Computed values

compound, space group, system, functional, result, experiment
Rb6OPo2, P-3m1, -, HSE06, computed smallest direct gap 1.976 eV, -
MgCdTe2 (magnesium cadmium telluride), Pmn2_1, -, HSE06, computed smallest direct gap 2.288 eV, -
RbBeAs, P63/mmc, -, RS-DDH, computed smallest direct gap 1.530 eV, -
BeMnS2 (beryllium manganese sulfide), I-42d, under an applied pressure of 4.5 GPa, PBEsol, computed smallest direct gap 1.525 eV, -
BaSrY2O5 (barium strontium yttrium oxide), P-1, -, HSEsol, computed smallest direct gap 4.638 eV, -
Mg2CdZnO4 (magnesium cadmium zinc oxide), R-3m, under an applied pressure of 15 GPa, HSE06, computed smallest direct gap 3.837 eV, -
Cu2HgSiSeTe3, Cm, uniaxially strained by -3.6% along [100], r²SCAN, computed smallest direct gap 0.308 eV, -
TlZnCl3 (thallium zinc chloride), C2/m, "(001) surface, film 4.9 angstroms in thickness", HSE06, computed smallest direct gap 5.388 eV, -
PH4Br, P4/nmm, -, HSE06+D3, computed smallest direct gap 5.470 eV; hole mass (harmonic mean over directions) 2.189 m_e, -
RbICl2, R-3m, -, LDA, computed smallest direct gap 2.232 eV, -
YTeF, P6_3mc, -, SCAN+rVV10, computed smallest direct gap 1.762 eV, -
LiRhS2, P-3m1, -, B1WC, computed smallest direct gap 2.146 eV, -
Sr3HfTiO7 (strontium hafnium titanium oxide), I4mm, +2.25% biaxial strain parallel to (110), PBE0, computed smallest direct gap 4.232 eV, -
PtNi3O6, R3, +2% biaxial strain in the (0001) plane, HSE06, "computed smallest direct gap 1.992 eV; largest spin moment on one atom 1.729 μB; energy relative to the unstrained cell 9.035 meV/atom; mean in-plane stress, positive in tension 7.331 GPa", -
SrCa2MoN4 (strontium calcium molybdenum nitride), Pmn2_1, under an applied pressure of 2 GPa, HSE06, computed smallest direct gap 3.776 eV, -
C17H22O5S, P1, under an applied pressure of 6 GPa, MGGAC, computed smallest direct gap 3.670 eV, -
SrBi2PbO6 (strontium bismuth lead oxide), R3, -, DD-r²SCANH, computed smallest direct gap 3.435 eV; median energy of the optical transitions 7.176 eV, -
Pb3Mg2Se2Te3, Immm, -, HSE06, computed smallest direct gap 1.599 eV, -
chalcopyrite MgSiAs2, I-42d, -1% biaxial strain in the (110) plane, PBEsol, computed smallest direct gap 0.990 eV, unstrained MgSiAs2 (I-42d): optical gap = 1.83 eV (at an unstated temperature)
r-BN, -, under an applied pressure of 1.5 GPa, HSE06, computed smallest direct gap 6.139 eV, "BN (hexagonal (layered), P63/mmc): smallest direct gap = 6.42 eV (film, 300 K, photocurrent excitation spectroscopy)"
LaZnPO, P4/nmm, "(100) surface, 10.0 Å film", HSE06, computed smallest direct gap 1.917 eV, bulk LaZnPO (P4/nmm): band gap = 1.5 eV (approximate)
Ba4BiAsO8, Cmmm, -, PBEsol, computed smallest direct gap 1.821 eV, -
CsLuTeSe, R3m, -, HSE06, computed smallest direct gap 2.507 eV, -
rhombohedral KNbO3, -, +2.25% [11-20]/[1-100] shear strain, HSE06, computed smallest direct gap 4.787 eV; energy relative to the unstrained cell 1.490 meV/atom; shear stress 1.601 GPa, -